First-principles data

O4 Sn1 Ti1 (I41md, tetragonal) | DFT-r2SCAN (remark: without LO-TO splitting) | highest optical phonon frequency at Γ 780 cm^-1
Ag1 As1 In2 Te2 (I-4m2, tetragonal) | DFT-r2SCAN (remark: without LO-TO splitting) | highest optical phonon frequency at Γ 204 cm^-1
B2 Ca1 Mn1 O6 (R-3, rhombohedral) | r2SCAN+U (remark: without LO-TO splitting) | highest optical phonon frequency at Γ 1244 cm^-1
In1 Ni1 Rh1 Zr1 (F-43m, cubic) | DFT-PBEsol (remark: without LO-TO splitting) | highest optical phonon frequency at Γ 190 cm^-1
Ge2 S3 Se1 Sn2 (Cm, monoclinic), +1% biaxial strain parallel to (001) | DFT-PBEsol (remark: without LO-TO splitting) | highest optical phonon frequency at Γ 230 cm^-1
C2 N2 Nb3 Ti1 (I4/mmm, tetragonal) | DFT-PBEsol (remark: without LO-TO splitting) | highest optical phonon frequency at Γ 604 cm^-1
Ag1 Cu2 Ga1 O4 (I-42m, tetragonal) | DFT-r2SCAN (remark: without LO-TO splitting) | highest optical phonon frequency at Γ 612 cm^-1
alpha-Ga2O3 (R-3c) | PBE0 (remark: without LO-TO splitting) | highest optical phonon frequency at Γ 709 cm^-1 [observed: Ga2O3 (corundum, R-3c): highest zone-centre phonon 686.7 cm⁻¹ (film, Raman scattering)]
Cu1 La1 O2 (P63/mmc, hexagonal) | DFT-PBEsol (remark: without LO-TO splitting) | highest optical phonon frequency at Γ 712 cm^-1 [observed: Cu1 La1 O2 (3-layer polytype, R-3m): highest zone-centre phonon 652 cm⁻¹ (powder, Raman)]
Al2 Ir1 Nb1 (P4/mmm, tetragonal) | DFT (LDA) (remark: without LO-TO splitting) | highest optical phonon frequency at Γ 410 cm^-1
Au1 Ga1 Ni2 (P4/mmm, tetragonal), (001) plane strained biaxially by +2.4%, remaining dimensions unchanged | PET-OMat-S (machine-learned potential) (remark: without LO-TO splitting) | highest optical phonon frequency at Γ 205 cm^-1
ordered Sc0.2In0.8N (I-4m2, tetragonal) | DFT-r2SCAN (remark: without LO-TO splitting) | highest optical phonon frequency at Γ 627 cm^-1
I3 Pb1 Rb1 (I4/mcm, tetragonal), in the unit cell of CsPbI3 | DFT-r2SCAN (remark: without LO-TO splitting) | highest optical phonon frequency at Γ 111 cm^-1
Cu3NbSe3S (R3m) | DFT-r2SCAN (remark: without LO-TO splitting) | highest optical phonon frequency at Γ 416 cm^-1
Ta1 W3 (Immm, orthorhombic), -2% biaxial strain parallel to (001) | PET-OMAD-S (machine-learned potential) (remark: without LO-TO splitting) | highest optical phonon frequency at Γ 225 cm^-1
Cl1 Pr1 Te1 (P4/nmm, tetragonal) | r2SCAN+rVV10 (remark: without LO-TO splitting) | highest optical phonon frequency at Γ 253 cm^-1
BaCaP (P4/nmm) | PET-MAD-S 1.6 (machine-learned potential) (remark: without LO-TO splitting) | highest optical phonon frequency at Γ 248 cm^-1
3R-WS2 (R3m), +3% biaxial strain in the (0001) plane | r2SCAN+D3(BJ) (remark: without LO-TO splitting) | highest optical phonon frequency at Γ 425 cm^-1 [observed: WS2 (P63/mmc): highest zone-centre phonon 438 cm⁻¹ (at 300 K, by infrared reflectance, on a pressed pellet)]
Ag1 Al8 Ir1 Pt4 (P2/m, monoclinic) | PET-OMat-S (machine-learned potential) (remark: without LO-TO splitting) | highest optical phonon frequency at Γ 383 cm^-1
Al4 Ge1 O8 (C2/m, monoclinic), -2% uniaxial strain parallel to [100] | DFT-PBEsol (remark: without LO-TO splitting) | highest optical phonon frequency at Γ 876 cm^-1
Ag1 Al2 Cu1 Te4 (I-42m, tetragonal) | r2SCAN+rVV10 (remark: without LO-TO splitting) | highest optical phonon frequency at Γ 343 cm^-1
In7Pb2 (P-31m) | HSE12s (remark: without LO-TO splitting) | highest optical phonon frequency at Γ 106 cm^-1
C8H10ClN3O (P-1, triclinic), 1 GPa | PET-OMAD-S+D3(BJ) (machine-learned potential) (remark: doubtful: it relaxed to a cell whose proportions differ from the given one's by over 8%; without LO-TO splitting) | highest optical phonon frequency at Γ 3364 cm^-1
anti-K2NiF4-type Ba4Sb2O | r2SCAN+rVV10 (remark: has imaginary modes; without LO-TO splitting) | highest optical phonon frequency at Γ 215 cm^-1